Calculations on germanium carbide [R3̄m] with DFT (PBEsol) yield a lowest ω_opt(Γ) (< 0 if imaginary) of 129.7 cm^-1, an isotropic average of the lattice thermal conductivity tensor at 300 K of 142.5 W/mK, an in-plane (⊥ c) lattice thermal conductivity at 300 K of 153.3 W/mK, a κ_L along the c axis at 300 K of 120.9 W/mK and a directionally averaged lattice thermal conductivity at 300 K without isotope scattering of 211.1 W/mK. Calculations on tungsten(IV) oxide [P6₃/mmc] with DFT (r2SCAN) yield an atomic volume of 12.0 Å3/atom. Experiment gives WO2 (P21/c) a volume of 11.09 Å³/atom (diffraction). With DFT (r2SCAN), we obtain for HfTaSi [P6̄2m] an atomic volume of 17.5 Å3/atom. With hybrid DFT (HSE06), we obtain for Hf2O2(CO3)F2 [Amm2] an ε_inf of 2.41, a lowest zone-centre optical mode frequency of 57 cm^-1 and a maximum zone-center phonon frequency with LO-TO splitting of 1758 cm^-1. With r2SCAN+rVV10, we obtain for Y₂HS₂ [P6₃/mmc] an atomic volume of 17.5 Å3/atom. Calculations on Li₂Al [Cmcm] with DFT (PBE) yield a calculated density of 1.38 g/cm^3, a formation energy ΔE_cp relative to the most competing phases of -2 meV/atom, an E_coh of 2.39 eV/atom and a DOS(E_F) of 0.26 per eV per atom. Calculations on LiAgFe₂Te₄ [I4̄2m] with r2SCAN+rVV10 yield an atomic volume of 28.6 Å3/atom. Calculations on HfNiGe [F-43m] with DFT (PBEsol) yield an E_f of -0.81 eV/atom. With DFT (r2SCAN), we obtain for Li₂Mg₂In [I4/m] a flat-surface solar absorptance of 26 %, a Q_LSP (−ε′/ε″) at 300 nm of 2.07, a R(300 nm) of 75 %, a T_vis (daylight, 10 nm thick film) of 17 %, an absolute reflectance anisotropy between polarizations at 300 nm of 1 points and an E_p,mid/E_p,max of the three principal plasma energies of 0.94. Calculations on Ba₂HfZrP₄ [P4mm] (+2% (001) biaxial strain) with WC (remark: doubtful) yield a D(E) averaged from about 0.2 eV below to about 0.2 eV above E_F of 0.077 states/eV per atom. With r2SCAN+D3, we obtain for LuCuTe2 [P3m1] a calculated density of 7.65 g/cm^3 and a formation energy ΔE_cp relative to the most competing phases of 36 meV/atom. With DFT (r2SCAN), we obtain for Ba₂CdSe₃ [Pnma] a calculated density of 5.45 g/cm^3, a formation energy ΔE_cp relative to the most competing phases of -16 meV/atom and an E_coh of 3.98 eV/atom. With VASP (PBEsol), we obtain for a crystal of GaAs with cadmium doping of 10^19.18 per cm³, thermally annealed at 450 °C following 550 °C growth at anion share 0.5 under hydrogen at 10^−1 bar a log₁₀ of the free-hole density n_h in cm⁻³ of 19.18 and a chemical-potential supersaturation of 0.0552 eV. Calculations on 3R-copper indium oxide (pressurized to 3 GPa) with DFT (LDA) yield a lowest ω_opt(Γ) (< 0 if imaginary) of 122.3 cm^-1. With DFT (r2SCAN), we obtain for BaPt(CN)4 [P4/mmm] an atomic volume of 21.4 Å3/atom. With DFT (r2SCAN), we obtain for LuPtSi [I4₁md] an atomic volume of 19.2 Å3/atom.